DFT results

melt-quenched amorphous Ge₅₀Te₁₇Se₂₄S₉ (at.%)
functional: r2SCAN+rVV10
remark: a learned potential made the glass; this method failed its lab check; its conductivities tend to be low
vibrational thermal conductivity at 600 K in the Allen–Feldman model: 0.194 W/(m K)

Ni₉CuGa₂ in P4/mmm
functional: r2SCAN
CIELAB lightness: 84
CIELAB red-green coordinate a*: -1
b* value: 2
C* (CIELAB color): 3

CePt in Cmcm, (1 1 0) face, 7.2 Å thick layer
functional: PBEsol
mean nearest-neighbour (NN) spacing: 2.819 Å
z_max − z_min of the slab's atomic positions: 5.907 Å
minimum nearest-neighbour distance: 2.797 Å

double perovskite Cs₂KAgF₆
functional: HSE06
calculated Eg: 3.09 eV

Ba₂EuTaO₆ in R3̄
functional: r2SCAN
one-dimensional rms displacement of Ba atoms at 0 K: 0.039 Å
one-dimensional rms displacement of Eu atoms at 0 K: 0.030 Å
one-dimensional rms displacement of Ta atoms at 0 K: 0.027 Å
one-dimensional rms displacement of O atoms at 0 K: 0.066 Å

BeCd₂ZnS₄ in R3m, (112̄0) face, 7.7 Å thick layer
functional: r2SCAN
surface IP: 6.34 eV

Ti₈Fe₂ZnCd in I4/mmm, uniaxial ε_[001] = +1.5%, ε⊥ = 0
functional: r2SCAN
min. optical phonon freq. at Γ (imag. as negative): 104.0 cm⁻¹

Bi2CdPtO6 in R3
functional: r2SCAN
principal EFG component Vzz at the Cd site: 6.51 ×10²¹ V/m²
asymmetry parameter of the electric field gradient at Cd: 0.00

Er₃O₂F₅ in Pnma
functional: r2SCAN
rms displacement u_rms of Er along [100] at T = 298 K: 0.060 Å
rms displacement u_rms of Er along [010] at T = 298 K: 0.068 Å
u_rms of Er along c at 298 K: 0.063 Å
rms displacement u_rms of O along [100] at T = 298 K: 0.067 Å
rms displacement u_rms of O along [010] at T = 298 K: 0.072 Å
u_rms of O along c at 298 K: 0.074 Å

NbB in I41/amd
functional: HSE06
atomic volume: 11.3 A^3/atom
measured: NbB (Cmcm): volume 11.39 Å³/atom (diffraction)

MgNb₃Co₈ in P3m1
functional: r2SCAN
ħω_p: 2.56 eV
vF,rms: 1.86 ×10⁵ m/s
ρλ: 15.6 ×10⁻¹⁶ Ω m²
ωp,min: 2.28 eV
maximum plasma frequency: 2.69 eV
ρλ product along the best axis: 14.8 ×10⁻¹⁶ Ω m²

MgCdZn₄Se₆ in Pmm2
functional: PET-OMat-S+D3(BJ) (machine-learned potential)
min. optical phonon freq. at Γ (imag. as negative): 34.60 cm⁻¹
directionally averaged lattice thermal conductivity κL at 300 K: 6.559 W/(m K)
orientation-averaged phonon thermal conductivity at 300 K for isotopically pure material: 6.772 W/(m K)

TlCu(SO₄)(OH) in P2₁/m
functional: r2SCAN+U+rVV10
number of 6s electrons per thallium atom in filled states: 1.8
centroid of the occupied Tl 6s PDOS (E_VBM = 0): -2.42 eV
number of 6p electrons per thallium atom in filled states: 0.6
centroid of the occupied Tl 6p PDOS (E_VBM = 0): -3.65 eV
number of 3d electrons per copper atom in filled states: 9.2
centroid of the occupied Cu 3d PDOS (E_VBM = 0): -3.19 eV

K2LiAs in R3m
functional: optB88-vdW
remark: doubtful: it relaxed to a cell whose proportions differ from the given one's by over 8%; without LO-TO splitting
top zone-centre optical mode: 293 cm⁻¹

Cu₉O₂(PO₄)₄(OH)₂ in P1̄
functional: r2SCAN
effective mass of holes at 4° to the bc-plane normal: 6.6 m₀
hole effective mass along [011]: 23 m₀

V₆AuAs in Pm3̄
functional: r2SCAN
formation enthalpy: -0.29 eV/atom